{"formula": "CuLa2N", "sg": "Cmcm", "xc": "DFT-r2SCAN", "DOS at E_F [per eV per atom]": 0.48}
{"formula": "CaGaTeO6", "sg": "P-31c", "xc": "DFT-r2SCAN", "calculated electronic band gap E_g with SOC included [eV]": 0.00}
{"formula": "O6Se2Te", "sg": "P21/c", "xc": "DFT-r2SCAN", "linear pressure coefficient of E_g [meV/GPa]": -85.4, "calculated change in band gap per unit volumetric strain [eV]": 2.30, "calculated logarithmic volume derivative of the minimum direct bandgap [eV]": 0.47, "bulk modulus B [GPa]": 27.0}
{"formula": "WMo2Cr", "sg": "P4mm", "xc": "DFT-r2SCAN", "average Bader volume per W atom [Å^3]": 16.8, "average Bader volume per Mo atom [Å^3]": 15.3, "average Bader volume per Cr atom [Å^3]": 11.4}
{"formula": "Ca2Co2Ge2N", "sg": "C2/m", "xc": "DFT-r2SCAN", "C11 [GPa]": 177, "C12 [GPa]": 40.3, "C13 [GPa]": 37.6, "C22 [GPa]": 141, "C23 [GPa]": 68.5, "C33 [GPa]": 135}
{"formula": "MgV5O10", "sg": "P1", "xc": "r2SCAN+U", "C11 [GPa]": 220, "C12 [GPa]": 87.8, "C13 [GPa]": 90.2, "C22 [GPa]": 263, "C23 [GPa]": 144, "C33 [GPa]": 293}
{"formula": "Cs3Hf2NaO6", "sg": "Ima2", "xc": "DFT-r2SCAN", "D_calc [g/cc]": 5.81, "decomposition energy ΔE_d (compound minus competing phases) [meV atom⁻¹]": 82, "cohesive energy E_c [eV per atom]": 5.39}
{"formula": "Co2Ge2Yb", "sg": "I4/mmm", "xc": "DFT-r2SCAN", "dip position in the reflection spectrum [nm]": 530, "R_min at the reflectivity dip [%]": 36}
{"formula": "Co2Nb2TaZr", "sg": "Fmm2", "xc": "DFT-r2SCAN", "4d-projected electron count per Zr site in the occupied bands": 3.2, "centre of gravity of the occupied Zr 4d states with respect to the Fermi energy [eV]": -2.10, "5d-projected electron count per Ta site in the occupied bands": 4.0, "centre of gravity of the occupied Ta 5d states with respect to the Fermi energy [eV]": -2.07, "4d-projected electron count per Nb site in the occupied bands": 4.3, "centre of gravity of the occupied Nb 4d states with respect to the Fermi energy [eV]": -2.02}
{"formula": "As3Rh4Sn", "sg": "Imm2", "xc": "DFT-r2SCAN", "tin electric field gradient (V_zz) [×10²¹ V/m²]": -6.75, "asymmetry parameter of the electric field gradient at Sn": 0.32}
{"formula": "MoSe6SnW", "sg": "Cm", "case": "cell parameters taken from SnWMoS6", "xc": "r2SCAN+rVV10", "remark": "without LO-TO splitting", "ω_max(Γ) [cm^-1]": 333}
{"formula": "HfTiO4", "sg": "P21212", "xc": "DFT-r2SCAN", "pressure shift rate of the highest-frequency vibrational mode [cm-1/GPa]": 4.4, "−d ln ω_max/d ln V": 1.19, "γ_min for phonon modes with ω ≥ 50 cm-1": -2.47, "elastic bulk modulus [GPa]": 219, "experiment": "HfTiO4 (columbite-type (alpha-PbO2), disordered cations, Pbcn): bulk modulus = 147 GPa (ceramic, 300 K, high-pressure x-ray diffraction)"}
{"formula": "AlAs2Ga5Sb4", "sg": "P3m1", "xc": "DFT-PBEsol", "mean atomic volume [Å³/atom]": 27.0}
{"formula": "InOSbSc4", "sg": "Cmcm", "xc": "DFT-r2SCAN", "magnetization [T]": 0.13, "spin polarization at E_F [%]": 11}
{"formula": "Rh2O3(II)-type Fe2O3", "sg": "Pbcn", "xc": "r2SCAN+U", "formation enthalpy [eV per atom]": -1.65, "experiment": "Fe2O3 (hematite, R-3c): formation enthalpy = -196.5 kcal/mol (298 K)"}
{"formula": "Ga6Hf3V2", "sg": "Pmmn", "xc": "DFT-r2SCAN", "mean atomic volume [Å³/atom]": 16.7}
{"formula": "N5SiW3", "sg": "P-3", "xc": "r2SCAN+rVV10", "magnetization M [μ_B/atom]": 0.00}
{"formula": "glassy 85.7SnO2-9.7Al2O3-4.6Ga2O3 (mol%)", "xc": "r2SCAN+rVV10", "remark": "a learned potential made the glass", "material density [g/cc]": 6.189, "Young's modulus (Y) [GPa]": 142.970, "average coordination number of the cations": 5.683, "mean bond distance [Å]": 2.028, "E_form [eV per atom]": -1.975}
{"formula": "glassy 60.4SiO2-18.3Ta2O5-21.3HfO2 (mol%)", "xc": "DFT-r2SCAN", "remark": "a learned potential made the glass", "zero-frequency dielectric constant": 7.905}
{"formula": "F4Na2Ni", "sg": "Pbca", "xc": "r2SCAN+U", "magnetization M [μ_B/atom]": 0.00}
{"formula": "AlAu2Hf3", "sg": "Fd-3m", "xc": "DFT-r2SCAN", "B_0 [GPa]": 143}
{"formula": "Cl2OSi", "sg": "P-1", "xc": "r2SCAN+rVV10 shifted to the HSE06 gap", "index of refraction at 589 nm for light polarized 16° from the c-axis": 1.59, "principal refractive index at 589 nm (24° from b)": 1.60, "RI at 589 nm (vibration direction 35° from a)": 1.69}
{"formula": "SrCaGa3", "sg": "Cmcm", "xc": "DFT-r2SCAN", "average Bader volume per Sr atom [Å^3]": 20.4, "average Bader volume per Ca atom [Å^3]": 16.8, "average Bader volume per Ga atom [Å^3]": 31.0}
{"formula": "TlAgNpSe3", "sg": "Cmcm", "xc": "r2SCAN+rVV10", "average Bader volume per Tl atom [Å^3]": 29.4, "average Bader volume per Ag atom [Å^3]": 19.7, "average Bader volume per Np atom [Å^3]": 20.1, "average Bader volume per Se atom [Å^3]": 30.0}
{"formula": "C2LaSc", "sg": "C2/m", "xc": "r2SCAN+rVV10", "mean atomic volume [Å³/atom]": 17.3}
{"formula": "AsBr6CsSn", "sg": "P312", "xc": "r2SCAN+rVV10 shifted to the HSE06 gap", "real part of the refractive index at 589 nm with the electric field perpendicular to c": 2.22, "RI at 589 nm (along c)": 2.16}
{"formula": "BaSrBi2O6", "sg": "P21", "xc": "r2SCAN+SOC", "remark": "The undoped crystal's own electrons and holes change the coefficient by 10 μV/K or more up to 10¹⁸ per cm³ at 600 K and up to 10¹⁹ at 900 K, and the second set's often at heavier doping and lower temperature too. Those values, of which some even have their sign reversed, hang on the gap, and on giving electrons and holes the same relaxation time. r2SCAN usually makes a gap too narrow. HSE06 gives these bands a gap of 1.00 eV", "intrinsic conductivity normalised by the relaxation time τ at 600 K [×10¹⁸ per Ω m s]": 0.029, "intrinsic conductivity normalised by the relaxation time τ at 900 K [×10¹⁸ per Ω m s]": 0.35}
{"formula": "DyBi2O4I", "sg": "P4/mmm", "case": "Pb on Bi's site, in the growth that favours it most", "xc": "r2SCAN with HSE06 band edges", "charge-state 0 formation energy (E_F at the VB maximum) [eV]": 0.94, "charge-state -1 formation energy (E_F at the VB maximum) [eV]": 1.34}
{"formula": "CaGe2O7Zr", "sg": "C2", "case": "hole transport", "xc": "HSE06+SOC", "largest ratio of power factor to scattering time at 300 K [×10¹⁰ W/(m K² s)]": 12, "largest ratio of power factor to scattering time at 600 K [×10¹⁰ W/(m K² s)]": 17, "largest ratio of power factor to scattering time at 900 K [×10¹⁰ W/(m K² s)]": 18}
{"formula": "I4/m Nb4N5(001) on Pm-3m Ti3InN(100)", "xc": "r2SCAN+rVV10", "interface separation energy [J/m^2]": 4.19, "closest atomic contact across the interface [Å]": 2.03, "CPD [eV]": -0.63}
{"formula": "NbRh5Sc2", "sg": "Pbam", "xc": "DFT-r2SCAN", "ρ × λ (worst axis) [×10⁻¹⁶ Ω m²]": 23.0}
{"formula": "BiOS", "sg": "I4/mmm", "case": "conduction electrons", "xc": "r2SCAN+SOC", "remark": "The undoped crystal's own electrons and holes change the coefficient by 10 μV/K or more up to 10¹⁸ per cm³ at 600 K and up to 10¹⁹ at 900 K, and the second set's often at heavier doping and lower temperature too. Those values hang on the gap, and on giving electrons and holes the same relaxation time. r2SCAN usually makes a gap too narrow. HSE06 gives these bands a gap of 0.92 eV", "Seebeck coefficient at 900 K and a carrier concentration of 1e+18 cm⁻³ [uV/K]": -40, "Seebeck coefficient at 900 K and a carrier concentration of 1e+19 cm⁻³ [uV/K]": -165, "Seebeck coefficient at 900 K and a carrier concentration of 1e+20 cm⁻³ [uV/K]": -149}